Computed values

Crystal	Space group	System	experiment	Theory	Remark	Result
HfV2O4	I41/amd	-	-	r2SCAN	-	V/N 10.3 Å³ per atom
Ca6TiS8	Fm-3m	-	-	PBEsol	-	lowest optical phonon frequency at Γ (imaginary shown as negative) 102.7 1/cm; average electronic part of the relative permittivity 5.843; average lattice thermal conductivity at 300 K 5.524 W m⁻¹ K⁻¹; directionally averaged lattice thermal conductivity at 300 K without isotope scattering 5.593 W m⁻¹ K⁻¹; static refractive index n(0) averaged over directions 2.417; birefringence (n<sub>e</sub> − n<sub>o</sub>) 0.000
Heusler TiCo<sub>2</sub>Si	-	-	saturation moment per atom 0.49 μB (L2_1 Heusler, 5 K, SQUID magnetometry)	r2SCAN	-	net magnetization 0.50 μB/atom
TiNb2Ir5	Pbam	-	-	r2SCAN	-	mean interband ε″ (800–2500 nm) 49
LN-type zinc metatitanate	-	Zn<sub>i</sub> center	-	HSE06	further charges may be stable	(2+/+) level relative to the valence band maximum 3.60 eV; (2+/+) level's depth below the conduction band minimum 0.97 eV
monoclinic Zn<sub>2</sub>Ba<sub>3</sub>Si<sub>4</sub>	C2/m, #12	-	-	r2SCAN	-	worst-axis resistivity scaling figure of merit ρ<sub>0</sub> × λ 173 ×10⁻¹⁶ Ω m²
tetragonal Fe<sub>2</sub>SrBa<sub>2</sub>O<sub>6</sub>	I4/mmm, #139	-	-	r2SCAN+U shifted to the HSE06 gap	-	RI (long-wavelength limit) 2.06; clamped-ion dielectric permittivity ε(∞) 4.24; n(589 nm) 2.13; birefringence Δn at long wavelengths 0.071; birefringence Δn at 589 nm 0.094; V<sub>d</sub> 19
Na2SnTeO6	P21/c	-	volume 11.35 Å³/atom (diffraction)	r2SCAN	-	V/N 11.4 Å³ per atom
BiVSe4	C2/m	on the lattice of BiTaSe4	-	r2SCAN+D3(BJ)	-	net magnetization 0.10 μB/atom
Li2BaMnV2O8	P-3	-	-	HSE06	-	largest unsigned sphere-projected magnetic moment among manganese sites 4.24 Bohr magnetons
cubic RuYNaH<sub>6</sub>	F-43m, #216	Mg<sub>Y</sub> center	-	r2SCAN with HSE06 band edges	further charges may be stable	PL FWHM (300 K, electron capture, initial charge 0) 0.58 eV
monoclinic Li<sub>2</sub>SrSe<sub>2</sub>	C2/c, #15	-	-	HSE06	-	calculated smallest valence-to-conduction band gap at the same k-point 3.665 eV; harmonic average of the effective mass of holes over crystal directions 0.561 mₑ
chalcopyrite ZnSiSb<sub>2</sub>	-	-	-	r2SCAN and r2SCAN+rVV10	-	static dielectric constant ε<sub>0</sub> 14.9
tetragonal SrBa<sub>2</sub>TeO<sub>6</sub>	I4/m, #87	-	-	G₀W₀@r2SCAN	-	calculated QP gap at the G0W0 level 6.18 eV
orthorhombic HgMg<sub>3</sub>Sb<sub>8</sub>	C222, #21	-	-	r2SCAN+rVV10	-	V/N 31.0 Å³ per atom
Sr2Au4AlSn3	P-4m2	-	-	r2SCAN	-	D(E<sub>F</sub>) 0.37 per eV per atom
Ga<sub>2</sub>AsP (110)–YAu interface	-	-	-	r2SCAN	-	energy per unit interface area -0.52 J/m2
orthorhombic Ga<sub>4</sub>Ir<sub>3</sub>Ru	Pmmm, #47	-	-	r2SCAN	-	bulk modulus 243 GPa
cubic RuFeTiSi	F-43m, #216	B<sub>Si</sub> center, in the growth that favours it most	-	r2SCAN with HSE06 band edges	-	formation energy with the Fermi level at midgap 2.26 eV
monoclinic Sc<sub>2</sub>OCl<sub>3</sub>	C2/m, #12	-	-	r2SCAN+rVV10	-	principal component of the electric field gradient at the oxygen site 1.14 ×10²¹ V/m²; electric field gradient asymmetry η at the oxygen nucleus 0.35; O quadrupolar coupling constant C<sub>Q</sub> (absolute value) 0.704 MHz; highest nuclear quadrupole resonance frequency of oxygen 0.206 MHz
rhombohedral GaPd<sub>8</sub>Ca<sub>3</sub>	R3m, #160	-	-	r2SCAN	-	⟨V<sub>Bader</sub>⟩(Ca) 13.3 Å3; ⟨V<sub>Bader</sub>⟩(Pd) 20.2 Å3; ⟨V<sub>Bader</sub>⟩(Ga) 18.8 Å3
monoclinic K<sub>3</sub>LaAs<sub>2</sub>O<sub>8</sub>	P2<sub>1</sub>, #4	-	-	r2SCAN	signs depend on the cell's orientation	piezoelectric tensor component e<sub>14</sub> 0.03 C/m2; piezoelectric tensor component e<sub>16</sub> -0.04 C/m2; piezoelectric tensor component e<sub>21</sub> -0.07 C/m2; piezoelectric tensor component e<sub>22</sub> 0.40 C/m2; piezoelectric tensor component e<sub>23</sub> -0.01 C/m2; piezoelectric tensor component e<sub>25</sub> 0.11 C/m2
tetragonal Bi<sub>2</sub>Ca<sub>2</sub>Sr<sub>2</sub>O	I4/mmm, #139	at 300 K	-	r2SCAN+rVV10	-	lattice thermal conductivity κ<sub>L</sub> in the a direction 4.0 W m⁻¹ K⁻¹; lattice contribution to the b-axis thermal conductivity 4.0 W m⁻¹ K⁻¹; κ<sub>L</sub>,c 1.4 W m⁻¹ K⁻¹
Zn3Fe2O7	Cmc21	-	-	r2SCAN+U	-	elastic tensor component C<sub>44</sub> 64.8 GPa; elastic tensor component C<sub>55</sub> 68.7 GPa; elastic tensor component C<sub>66</sub> 73.7 GPa